composition	volume of the unit cell (measured)
LiH9C5O2 (P21/c, 68 atoms per cell, 100 K, diffraction)	595.3 Å³, or 8.75 Å³ per atom
Co2NbSn (AlCu2Mn type, Fm-3m, 16 atoms per cell, powder)	232.2 Å³, or 14.51 Å³ per atom
Cu2H3ClO3 (R-3m, hexagonal axes, 54 atoms per cell, diffraction)	566.7 Å³, or 10.50 Å³ per atom
Cr3Ga (Cr3Si type, Pm-3n, Z = 2)	100.2 Å³, or 12.53 Å³ per atom
Ba7Ru4Br2O15 (R-3m, hexagonal axes, Z = 3, diffraction)	1538 Å³, or 18.31 Å³ per atom
C3H4O2N2 (Cc, Z = 8, 290 K, diffraction)	816.7 Å³, or 9.28 Å³ per atom
CaSb4H6S2O16 (C2/c, 116 atoms per cell, diffraction)	1399 Å³, or 12.06 Å³ per atom
YPO4 (xenotime, I41/amd, Z = 4, natural mineral)	285.4 Å³, or 11.89 Å³ per atom
Eu2MnSi2O7 (P-421m, Z = 2, 293 K, diffraction)	342 Å³, or 14.25 Å³ per atom
Sm4RuMg (F-43m, 96 atoms per cell, powder X-ray diffraction)	2655 Å³, or 27.66 Å³ per atom
TiC (Fm-3m, 8 atoms per cell, polycrystal, neutron irradiated, 10^20 n/cm2, X-ray diffraction)	80.94 Å³, or 10.12 Å³ per atom
FeCO3 (calcite structure, R-3c, hexagonal axes, Z = 6, hexagonal setting, powder X-ray diffraction)	292.6 Å³, or 9.75 Å³ per atom
Ba2NiReO6 (Fm-3m, 40 atoms per cell)	522.2 Å³, or 13.06 Å³ per atom
UB2 (C32, P6/mmm, 3 atoms per cell, B-rich)	33.82 Å³, or 11.27 Å³ per atom
KCoP3O9 (P-6c2, 28 atoms per cell, 298 K, diffraction)	371 Å³, or 13.25 Å³ per atom
SrCuSi4O10 (P4/ncc, Z = 4, diffraction)	847 Å³, or 13.23 Å³ per atom
ErAuPb (MgAgAs type, F-43m, Z = 4, X-ray powder diffraction)	300 Å³, or 25.00 Å³ per atom
AlNi (β, CsCl type, Pm-3m, 2 atoms per cell, 298 K)	24.14 Å³, or 12.07 Å³ per atom
Hg2BrN (P63/mmc, Z = 4, diffraction)	431.2 Å³, or 26.95 Å³ per atom
NaCl (Fm-3m, 8 atoms per cell)	180.4 Å³, or 22.55 Å³ per atom
FeRh (Pm-3m, 2 atoms per cell, diffraction)	26.81 Å³, or 13.41 Å³ per atom
CsThMo2ClO8 (P21/c, Z = 4, 100 K, diffraction)	979.5 Å³, or 18.84 Å³ per atom
La5Pb3I (P63/mcm, Z = 2, 293 K, diffraction)	570.3 Å³, or 31.68 Å³ per atom
InPd (CsCl type, Pm-3m, 2 atoms per cell)	34.2 Å³, or 17.10 Å³ per atom